{"compound": "CdRhF₆", "space_group": "#148", "method": "r2SCAN", "phonon cut-off frequency ν_max [cm⁻¹]": 658, "maximum ωLO(Γ) [cm⁻¹]": 650, "phonon band centre [cm⁻¹]": 270, "Debye temperature from the first moment of the phonon density of states [K]": 519, "largest gap in the vibrational density of states (VDOS) [cm⁻¹]": 73, "zero-point vibrational energy [meV atom⁻¹]": 50.3}
{"compound": "coesite (SiO₂)", "experiment": "Debye temperature = 666 K (single crystal, from elastic constants, mean sound speed from measured single-crystal elastic constants)", "method": "r2SCAN", "phonon cut-off frequency ν_max [cm⁻¹]": 1264, "maximum ωLO(Γ) [cm⁻¹]": 1264, "phonon band centre [cm⁻¹]": 567, "Debye temperature from the first moment of the phonon density of states [K]": 1088, "largest gap in the vibrational density of states (VDOS) [cm⁻¹]": 201, "zero-point vibrational energy [meV atom⁻¹]": 105.5}
{"compound": "HfNF", "space_group": "#14", "method": "r2SCAN", "phonon cut-off frequency ν_max [cm⁻¹]": 854, "maximum ωLO(Γ) [cm⁻¹]": 854, "phonon band centre [cm⁻¹]": 340, "Debye temperature from the first moment of the phonon density of states [K]": 651, "largest gap in the vibrational density of states (VDOS) [cm⁻¹]": 0, "zero-point vibrational energy [meV atom⁻¹]": 63.2}
{"compound": "In₂O(PO₄)", "space_group": "#2", "method": "r2SCAN", "phonon cut-off frequency ν_max [cm⁻¹]": 1128, "maximum ωLO(Γ) [cm⁻¹]": 1128, "phonon band centre [cm⁻¹]": 426, "Debye temperature from the first moment of the phonon density of states [K]": 816, "largest gap in the vibrational density of states (VDOS) [cm⁻¹]": 317, "zero-point vibrational energy [meV atom⁻¹]": 79.1}
{"compound": "Ca₃PtO₆", "space_group": "#148", "method": "r2SCAN", "remark": "may be too low, without LO-TO splitting", "phonon cut-off frequency ν_max [cm⁻¹]": 674}
{"compound": "rocksalt HoSe", "space_group": "#225", "method": "r2SCAN", "phonon cut-off frequency ν_max [cm⁻¹]": 191, "phonon band centre [cm⁻¹]": 124, "Debye temperature from the first moment of the phonon density of states [K]": 238, "largest gap in the vibrational density of states (VDOS) [cm⁻¹]": 75, "zero-point vibrational energy [meV atom⁻¹]": 23.1, "cV(298 K) [kJ/(kg K)]": 0.197}
{"compound": "AgZn₂AlO₄", "space_group": "#121", "method": "r2SCAN", "phonon cut-off frequency ν_max [cm⁻¹]": 795, "maximum ωLO(Γ) [cm⁻¹]": 795, "phonon band centre [cm⁻¹]": 341, "Debye temperature from the first moment of the phonon density of states [K]": 654, "largest gap in the vibrational density of states (VDOS) [cm⁻¹]": 151, "zero-point vibrational energy [meV atom⁻¹]": 63.4}
{"compound": "La3YS6", "space_group": "R-3", "method": "r²SCAN+rVV10", "phonon cut-off frequency ν_max [cm⁻¹]": 339, "maximum ωLO(Γ) [cm⁻¹]": 338, "phonon band centre [cm⁻¹]": 177, "Debye temperature from the first moment of the phonon density of states [K]": 339, "largest gap in the vibrational density of states (VDOS) [cm⁻¹]": 0, "zero-point vibrational energy [meV atom⁻¹]": 32.8}